| Compound | Symmetry | Functional | Remark | Result | expt. |
|---|---|---|---|---|---|
| Tl2MnO3 (thallium manganese oxide) | P2_1/m, no. 11 | r2SCAN+U | - | largest atomic moment 2.56 μB; magnetisation 0.00 T; lead of parallel spins over the best other order -75 meV per magnetic atom | - |
| O3-NaTiO2 | R-3m | HSE06 | - | largest atomic moment 0.67 μB; magnetisation 0.00 T; lead of parallel spins over the best other order -26 meV per magnetic atom | - |
| U2B2C | I4/mmm, no. 139 | r²SCAN | - | largest atomic moment 1.25 μB; magnetisation 0.00 T; size of the spin polarisation at Fermi level 0.0 %; lead of parallel spins over the best other order -47.6 meV per magnetic atom | - |
| RuRbClF4 | Ima2, no. 46 | r²SCAN | - | largest atomic moment 1.11 μB; magnetisation 0.00 T; lead of parallel spins over the best other order -3 meV per magnetic atom | - |
| potassium trifluoroargentate(II) | Pnma, no. 62 | r²SCAN | - | largest atomic moment 0.46 μB; magnetisation 0.00 T; lead of parallel spins over the best other order -31 meV per magnetic atom | ordered moment = 0.47 μB (for Ag, give or take 0.15, at 2 K, by neutron diffraction, on a powder) |
| Mn4Ni7Cu2Ge3 | R3m | r²SCAN | - | largest atomic moment 3.69 μB; magnetisation 1.09 T; size of the spin polarisation at Fermi level 43 %; lead of parallel spins over the best other order 63 meV per magnetic atom | - |
| intermetallic Pa3Ru6Ga5 | Immm, no. 71 | r²SCAN | the magnetic order is undecided | largest atomic moment 0.53 μB; magnetisation 0.03 T; size of the spin polarisation at Fermi level 17 %; lead of parallel spins over the best other order 0.8 meV per magnetic atom | - |
| Fe2O5As | I4_1md, no. 109 | r²SCAN | - | largest atomic moment 3.70 μB; magnetisation 0.00 T | - |